r²SCAN gives Rb3In(OH)6 (No. 167) a mean atomic volume of 13.6 Å³ per atom.

HSE06 predicts that SrLiAs (P-6m2) has a mean atomic volume of 24.1 Å³ per atom. In experiments on SrLiAs (Pnma), the volume is 23.13 Å³/atom (295 K, diffraction).

r2SCANh predicts that Ti2Ag (I4/mmm) has a mean atomic volume of 17.0 Å³ per atom.

GGA-PBEsol predicts that Ti2W7 (No. 164) has a mean atomic volume of 15.5 Å³ per atom.

r2SCAN+rVV10 gives Cs2AgTaS4 (Fddd) a mean atomic volume of 31.8 Å³ per atom. Experimentally, Cs2AgTaS4 (Fddd) has a volume of 32.40 Å³/atom (diffraction).

r²SCAN predicts that AgHF2 (I4/mcm) has a mean atomic volume of 11.0 Å³ per atom.

r²SCAN predicts that Ni2RhPtGe2 (No. 99) has a mean atomic volume of 13.2 Å³ per atom.

r²SCAN predicts that RbInGeCl6 (No. 2) has a mean atomic volume of 29.4 Å³ per atom.

r²SCAN predicts that CaIr2Ge2 (I4/mmm) has a mean atomic volume of 17.9 Å³ per atom.

GGA-PBEsol gives WPd3Cu2 (No. 123) a mean atomic volume of 13.6 Å³ per atom.

r²SCAN gives Zr2PdZn (No. 139) a mean atomic volume of 18.3 Å³ per atom.

PET-OMat-S (machine-learned potential) predicts that CuAgZnSiTe4 (No. 82) has a mean atomic volume of 29.0 Å³ per atom.

GGA-PBEsol gives NaYSn2O6 (No. 123) a mean atomic volume of 12.9 Å³ per atom.

r²SCAN predicts that Ti5Mn7 (No. 164) has a mean atomic volume of 14.3 Å³ per atom.

r²SCAN gives CrPdAl2 (No. 123) a mean atomic volume of 14.4 Å³ per atom.

PET-OMat-S (machine-learned potential) gives Zr2FeSi2 (No. 12) a mean atomic volume of 16.1 Å³ per atom.

r²SCAN gives Ca2Ir3PdSi4 (No. 115) a mean atomic volume of 16.9 Å³ per atom.

r²SCAN predicts that BaSrBiSbO6 (No. 146) has a mean atomic volume of 15.3 Å³ per atom.

GGA-PBEsol gives Cd2BiSbO6 (No. 148) a mean atomic volume of 13.8 Å³ per atom.

HSE06 predicts that Nb6MnMg (No. 200) (-0.8% [111] uniaxial strain) has a mean atomic volume of 16.9 Å³ per atom.

r²SCAN gives CaMnO2 (No. 59) (m/n superlattice, m = 4, n = 4) (remark: not the ground state) a mean atomic volume of 12.4 Å³ per atom.

PET-OMat-S (machine-learned potential) predicts that β-Cr2N (P-31m) (+3% uniaxial strain along [1-100]) has a mean atomic volume of 9.7 Å³ per atom. Experimentally, unstrained Cr2N (P-31m) has a volume of 9.97 Å³/atom (diffraction).

r²SCAN predicts that Zn2CdC3N6 (No. 12) has a mean atomic volume of 11.4 Å³ per atom.

r²SCAN gives PbFCl-type barium hydride chloride a mean atomic volume of 23.4 Å³ per atom. Measurements on it find a volume of 23.32 Å³/atom (diffraction).